When a (0001)-oriented surface of KPt<sub>2</sub>Se<sub>3</sub> (potassium platinum selenide) (R-3m, rhombohedral) is calculated with r2SCAN+rVV10, the surface ionization energy is 3.63 eV. When MgVSn4 (I4/mcm) is calculated with DFT-r2SCAN, the mean Bader charge (Mg) is 1.55 e, the mean Bader charge (V) is 0.49 e and the mean Bader charge (Sn) is -0.51 e. When Zr2Ag3 (P4/nmm) is calculated with DFT-r2SCAN, the volume is 19.3 Å³ per atom. We ran DFT-r2SCAN on ordered Cd<sub>0.5</sub>Hg<sub>0.25</sub>Zn<sub>0.25</sub>Se (Pm, monoclinic) and found that its energy relative to the Amm2 order is -1.815 meV/atom. When La<sub>3</sub>Cu<sub>4</sub>Ge<sub>2</sub> (lanthanum copper germanide) (C2/m, monoclinic) is calculated with DFT-r2SCAN, the absorption of a small sphere in water (400 to 700 nm) is 19 μm²/μm³ and the absorption of a small sphere in water (700 to 1350 nm) is 5.4 μm²/μm³. When a lithium atom occupying a zinc lattice site in ZnTiF<sub>6</sub> (zinc titanium fluoride) (R-3, rhombohedral) (under the most favorable growth conditions for the defect) is calculated with r2SCAN with HSE06 band edges (remark: further charges may be stable), the formation energy with Fermi level at valence band top (charge +1) is 1.51 eV, the formation energy with Fermi level at valence band top (charge 0) is 1.22 eV and the formation energy with Fermi level at valence band top (charge -1) is 3.00 eV. When Rb2NaAl3F12 (P21/m) is calculated with DFT-r2SCAN, the rms displacement at 298 K (Rb, a) is 0.144 Å, the rms displacement at 298 K (Rb, b) is 0.168 Å, the rms displacement at 298 K (Rb, c) is 0.132 Å, the rms displacement at 298 K (Na, a) is 0.106 Å, the rms displacement at 298 K (Na, b) is 0.114 Å and the rms displacement at 298 K (Na, c) is 0.116 Å. When MoFe<sub>6</sub>Al<sub>5</sub> intermetallic (Immm, orthorhombic) is calculated with DFT-r2SCAN, the largest spin moment within a sphere is 2.26 μB. We ran r2SCAN+D3(BJ) on 2H-WS<sub>2</sub> (under uniaxial strain of +3% in the [11-20] direction, other dimensions fixed) and found that its theoretical smallest direct gap is 1.696 eV. Experiment gives WS2 (P63/mmc) a smallest direct gap of 1.97 eV (roughly, as the A exciton's energy, at an unstated temperature, by spectroscopic ellipsometry, on exfoliated multilayer flakes). We ran r2SCAN+rVV10 on La<sub>6</sub>Sb<sub>2</sub>PSe<sub>3</sub> (C2/m, monoclinic) and found that its unscreened plasma energy of free electrons is 3.09 eV, its least unscreened plasma energy over polarisations is 2.72 eV, its lowest plasmon is 1.37 eV, its width of clear window above plasmon is 0.31 eV, its sunlight absorbed by an opaque piece is 61 % and its daylight through a 10 nm film is 55 %. We ran r2SCAN+rVV10 on ordered Y<sub>3</sub>SiTe<sub>0.5</sub>Se<sub>1.5</sub> (C2/m, monoclinic) and found that its mean interband ε2 from 800 to 2500 nm is 7.5. We ran r2SCAN+rVV10 on Pb(100)/WSSe monolayer (Se side down) and found that its unrelaxed work of separation is 0.343 J/m², its spacing is 3.47 Å, its work function of the contact is 3.94 eV and its change of vacuum level on adding the sheet is 0.844 eV.